DFT results

Lu5Si3/Si(100) interface, with H segregation / r²SCAN with HSE06 band edges (remark: this method failed its lab check) / n-type Schottky barrier height: 0.21 eV / p-type Schottky barrier height: 0.91 eV
Pt5SiAs (P4/mmm) / r2SCAN / reflectivity (450 nm): 62 % / reflectivity (550 nm): 67 % / reflectivity (633 nm): 62 % / reflectivity (650 nm): 63 %
V4Co5Sb5 (I-4) / r2SCAN / F_vib including zero-point energy at 50 K: 39 meV/atom / F_vib including zero-point energy at 100 K: 37 meV/atom / F_vib including zero-point energy at 200 K: 23 meV/atom / F_vib including zero-point energy at 298 K: -1 meV/atom / F_vib including zero-point energy at 600 K: -116 meV/atom / F_vib including zero-point energy at 1000 K: -328 meV/atom
ordered Zr0.25Ti0.75Zn (P4mm) / PET-MAD-S 1.6 (machine-learned potential) / compression modulus: 91 GPa
FeH3 (Pm-3m) / r2SCAN / compression modulus: 224 GPa
Ca2MnIr4P3 (P-4m2) / r2SCAN / absolute local spin moment on Mn including SOC: 3.32 μ_B
SrZn3(CO3)4 (R32) / r2SCAN / elastic shear modulus: 27.9 GPa / E-modulus: 77.5 GPa / Poisson ratio: 0.39 / mass density: 4.12 g cm⁻³ / bulk modulus: 110 GPa / A^U: 1.2
Na4LiCe3Se8 (R-3m) / r²SCAN+rVV10 / electron occupation of the 5d subshell per cerium atom: 2.1 / electron occupation of the 4f subshell per cerium atom: 1.0 / EF-referenced center of mass of the occupied Ce 4f partial DOS: -1.01 eV / electron occupation of the 4p subshell per selenium atom: 4.7 / EF-referenced center of mass of the occupied Se 4p partial DOS: -2.08 eV
Mg2ZnIn (Pmmm) / r2SCAN / average Bader charge of Mg: 1.47 e / average Bader charge of Zn: -1.48 e / average Bader charge of In: -1.45 e
LaY4BiO10 (P21/c), spin polarization neglected / r²SCAN+rVV10 / mass density: 6.17 g cm⁻³ / cohesive energy per atom: 6.58 eV per atom
Sr2GeAs4 (I-42d) / r²SCAN+rVV10 / elastic shear modulus: 17 GPa / E-modulus: 46 GPa
chalcopyrite AgAlSe2 / HSEsol / static dielectric constant ε0: 8
Mn4N (Pm-3m), -1.6% uniaxial deformation along [111] / HSE06 (remark: doubtful) / average volume per atom: 13 Å^3/atom; vs experimental value: unstrained Mn4N (Pm-3m): volume = 11.57 Å³/atom (diffraction)
SnGe2C (R3m) / PET-OMAD-S (machine-learned potential) / average volume per atom: 19 Å^3/atom
wurtzite AlN, O-Sc pair (ON–ScAl) / r2SCAN / energy of the lowest-lying structure found with net charge +1 and pair distance 3.08 Å, referenced to the closest pair: 0.49 eV / energy of the lowest-lying structure found with net charge +1 and pair distance 3.64 Å, referenced to the closest pair: 0.35 eV / energy of the lowest-lying structure found with net charge +1 and pair distance 4.37 Å, referenced to the closest pair: 0.33 eV
Ba3Ti4Nb4O21 (C2/c) / r2SCAN / splitting of the top two valence bands: 0.00 eV
Nb3Ir4Ga (P4/mmm) / r2SCAN (remark: metallic, and in good metals electrons carry most of the heat) / Pugh ratio (K/G): 2.35 / longitudinal acoustic velocity: 5.30 km/s / sound velocity vT (shear mode): 2.76 km/s / mean sound velocity vm: 3.09 km/s / Debye characteristic temperature: 370 K / amorphous limit of the lattice thermal conductivity: 0.98 W/m-K
Li2SrBr4 (C2/m) / r²SCAN+rVV10 shifted to the HSE06 gap / refractive index at 589 nm at 25° to the c axis: 1.72 / index of refraction at 589 nm along a principal axis tilted 11° from a: 1.73 / refractive index along the b axis at 589 nm: 1.74
CaYZn (I4mm) / r2SCAN / interband contribution to ε2 at 0.5 eV: 42 / interband contribution to ε2 at 0.75 eV: 45 / interband contribution to ε2 at 1 eV: 44 / interband contribution to ε2 at 1.25 eV: 24 / interband contribution to ε2 at 1.5 eV: 25 / interband contribution to ε2 at 2 eV: 12
Na2NbF6 (P42/mnm) / r2SCAN (remark: has imaginary modes; without LO-TO splitting) / highest optical phonon frequency at Γ: 599 1/cm
Ag6GeO4(SO4) (I41/amd) / r2SCAN / 298 K rms displacement ⟨u_c²⟩^(1/2) of oxygen atoms: 0.128 Å / rms displacement of O perpendicular to c at 298 K: 0.119 Å
SrCu2Al2 (P4/nmm) / r2SCAN / σ_abs/V for a small spherical nanoparticle in water at λ = 400–700 nm: 30 μm²/μm³ / σ_abs/V for a small spherical nanoparticle in water at λ = 700–1350 nm: 4.2 μm²/μm³
RuPdAl2 (P4/mmm) / r2SCAN / elastic shear modulus: 105 GPa / E-modulus: 268 GPa / Poisson ratio: 0.27 / mass density: 7.95 g cm⁻³ / bulk modulus: 195 GPa / A^U: 0.06
EuPd3B (Pm-3m) / r2SCAN / EFG tensor eigenvalue Vzz for Eu: 0.00 ×10²¹ V/m² / EFG tensor eigenvalue Vzz for Pd: -6.94 ×10²¹ V/m² / Pd-site field-gradient asymmetry parameter: 0.00 / magnitude of CQ(Pd): 111 MHz / Pd NQR frequency ν_NQR (highest line): 33.2 MHz / EFG tensor eigenvalue Vzz for B: 0.01 ×10²¹ V/m²